Computed values

crystal	space group	case	expt.	functional	result
TiFe	Pm-3m	-	band gap = 0 eV (CsCl type, a metal, no gap), Sommerfeld coefficient = 0.18 mJ/(mol K²) (CsCl type, annealed)	r²SCAN+DMFT at 600 K with a fixed double counting, paramagnetic	DMFT gap in the paramagnetic phase 0.0 eV; DMFT mass enhancement 1.10; linear specific-heat coefficient γ (DMFT, per f.u.) 0.9 mJ/(mol K²); instantaneous local moment from dynamical mean-field theory 1.584 μ_B; long-time local moment from DMFT 0.00 μ_B
Nb<sub>3</sub>Mo	Fm-3m	-	Nb0.75Mo0.25 (alloy, bcc, Im-3m): Sommerfeld coefficient = 4.52 mJ/(mol K²)	PBEsol+DMFT at 600 K with a fixed double counting, paramagnetic	DMFT gap in the paramagnetic phase 0.0 eV; DMFT mass enhancement 1.08; linear specific-heat coefficient γ (DMFT, per f.u.) 11.3 mJ/(mol K²); largest instantaneous local magnetic moment along one axis from DMFT 1.76 μ_B; largest screened local moment along one axis from paramagnetic DMFT 0.15 μ_B
Ti6Sn5	P63/mmc	double counting: fixed, bands: r2scan, kelvin: 600	Ti6Sn5 (P63/mmc): band gap = 0 eV (a metal, no gap), Sommerfeld coefficient = 40 mJ/(mol K²) (at a low temperature, from the heat capacity)	r²SCAN+DMFT at 600 K with a fixed double counting, paramagnetic	DMFT gap in the paramagnetic phase 0.0 eV; DMFT mass enhancement 1.26; linear specific-heat coefficient γ (DMFT, per f.u.) 32.0 mJ/(mol K²); largest screened local moment along one axis from paramagnetic DMFT 0.24 μ_B; largest instantaneous local magnetic moment along one axis from DMFT 1.65 μ_B
spinel LiTi2O4	Fd-3m	double counting: fixed, bands: r2scan, kelvin: 600	LiTi2O4 (Fd-3m): Sommerfeld coefficient = 19.18 mJ/(mol K²) (from 8 to 20 K, from the heat capacity, on a polycrystal)	r²SCAN+DMFT at 600 K with a fixed double counting, paramagnetic	DMFT gap in the paramagnetic phase 0.0 eV; DMFT mass enhancement 1.41; linear specific-heat coefficient γ (DMFT, per f.u.) 11.7 mJ/(mol K²); largest screened local moment along one axis from paramagnetic DMFT 0.18 μ_B; largest instantaneous local magnetic moment along one axis from DMFT 1.26 μ_B